At the GW (G0W0 from r2SCAN) level, monoclinic Sr₂CaPbTe₄ (No. 10) (+1.5% [001] uniaxial strain, lateral dimensions fixed) shows a calculated min. direct gap of 3.073 eV.

At the r2SCAN+rVV10 level, orthorhombic Rb₂LiTaSe₄ (No. 70) shows a selenium electric field gradient (Vzz) of 1.32 ×10²¹ V/m² and an asymmetry parameter of the electric field gradient at Se of 0.65.

At the r²SCAN level, triclinic LiCu₄Mg₅(SO₄)₅F₅ (No. 2) shows an ε_STH − ε_VBM of 2.92 eV and an EST (hole) of 1.69 eV.

At the HSE level, a Co-on-Mg substitution in double perovskite Ba₂MgWO₆ shows an E(-/0) - E_VBM of 4.06 eV and an E_CBM - E(-/0) of 0.25 eV.

At the r2SCAN+U+rVV10 level, trigonal RbCrSnCl₆ (No. 149) shows an abs(CQ) for Cr of 0.288 MHz, a frequency of the uppermost Cr NQR line of 0.144 MHz, a tin electric field gradient (Vzz) of 3.78 ×10²¹ V/m², an asymmetry parameter of the electric field gradient at Sn of 0.02, a chlorine electric field gradient (Vzz) of 9.98 ×10²¹ V/m² and an asymmetry parameter of the electric field gradient at Cl of 0.85.

At the HSE level, a Zr-on-Nb substitution (next to 8 Nb) in cubic Nb₉Mo₇ (No. 221) (substitution level 1/18) shows a density of states N(E) averaged over approximately EF ± 0.4 eV of 0.669 states/eV per atom.

When CrN2 (P63/mmc) is measured, the bulk modulus is 286 GPa (in situ high-pressure X-ray diffraction). According to r2SCAN, Reuss's bound at 300 K, CrN2 (P63/mmc) has a BR (300 K, r2SCAN) of 314.6 GPa.

At the r2SCAN+rVV10 shifted to the HSE06 gap level, monoclinic Cu₂NpBr₆ (No. 14) shows a refractive index extrapolated to infinite wavelength of 2.09, an ε∞ of 4.36, a 589 nm refractive index of 2.29, an optical anisotropy Δn in the long-wavelength limit of 0.218, a birefringence at a wavelength of 589 nm of 0.414 and a photon energy at which the direct absorption coefficient reaches 1 μm⁻¹ of 2.33 eV.

According to HSE, triclinic C₄H₄O₃N₂ (No. 2) has a calculated band gap of 3.65 eV.

According to optB88-vdW, a Zr-on-La substitution in orthorhombic LaYPt₂ (No. 38) (substitution level 1/6) has a density of states N(E) averaged over approximately EF ± 0.4 eV of 0.688 states/eV per atom.

At the r²SCAN level, trigonal Ni₃Zn₂Al (No. 164) shows a worst-axis resistivity scaling figure of merit ρ0 × λ of 7.69 ×10⁻¹⁶ Ω m².

At the r²SCAN level, a (110)-oriented surface of c-BN (a half-occupied layer of BN termination above BN, from the bulk band edges) shows a VBM depth below vacuum of 6.62 eV.

According to r2SCAN+rVV10, orthorhombic Rb₂GdCl₅ (No. 62) has a mean Bader effective charge QB of Rb of 0.86 e, a mean Bader effective charge QB of Gd of 2.12 e and a mean Bader effective charge QB of Cl of -0.77 e.

At the r²SCAN level, hexagonal MgRhB (No. 180) shows a density of states at the Fermi level of 0.21 per eV per atom.

According to anisotropic Eliashberg theory in r2SCAN, tetragonal Ti₃NbN₄ (No. 139) (spin-orbit: if heavy) has a Tc (anisotropic Eliashberg, r2SCAN, any SOC correction included) of 22.4 K.

According to r2SCAN+U+rVV10, CsCdVCl6 (C2) has a Curie–Weiss θ of -3.2 K.

According to r²SCAN, orthorhombic Hf₂TiAl (No. 51) has a 5d-projected electron count per Hf site in the occupied bands of 3.1, a DOS-weighted average of E − EF over occupied Hf 5d states of -1.71 eV, a 3d-projected electron count per Ti site in the occupied bands of 2.9, a DOS-weighted average of E − EF over occupied Ti 3d states of -1.28 eV, a 3p-projected electron count per Al site in the occupied bands of 2.3 and a DOS-weighted average of E − EF over occupied Al 3p states of -3.06 eV.

According to r²SCAN, monoclinic Na₂YRhO₄ (No. 10) has an energy above the ground-state hull of 53 meV/atom, a cohesive energy of 5.03 eV/atom and a mass per unit volume of 5.20 g/cc.

According to r²SCAN, orthorhombic PdAu₂Zn₈ (No. 44) has a palladium electric field gradient (Vzz) of 2.20 ×10²¹ V/m², an asymmetry parameter of the electric field gradient at Pd of 0.84, an abs(CQ) for Pd of 35.2 MHz and a frequency of the uppermost Pd NQR line of 9.54 MHz.

At the r2SCAN+U+rVV10 level, monoclinic CsLiMnI₄ (No. 11) shows a cell volume per atom of 39.6 Å³/atom.

According to r2SCAN+D3(BJ), trigonal ZrTiSe₂Te₂ (No. 156) (uniaxial strain ∥ [112̄0]: -0.5%) has a mean ε_trans of 0.114 %.

At the r²SCAN level, triclinic Co₂Al₂Si₃ (No. 2) shows a mass per unit volume of 4.26 g/cc, a cohesive energy of 4.69 eV/atom and a density of states at the Fermi level of 0.106 per eV per atom.

At the r²SCAN level, trigonal Pa₂ZrN₃ (No. 164) shows a shear modulus G of 123 GPa and a tensile modulus of 315 GPa.

At the r²SCAN level, triclinic AlGe (No. 2) shows a shear modulus G of 44.0 GPa, a tensile modulus of 107 GPa, a negative ratio of transverse to axial strain of 0.22, a mass per unit volume of 3.91 g/cc, an incompressibility K of 59.3 GPa and a universal elastic anisotropy index of 0.84.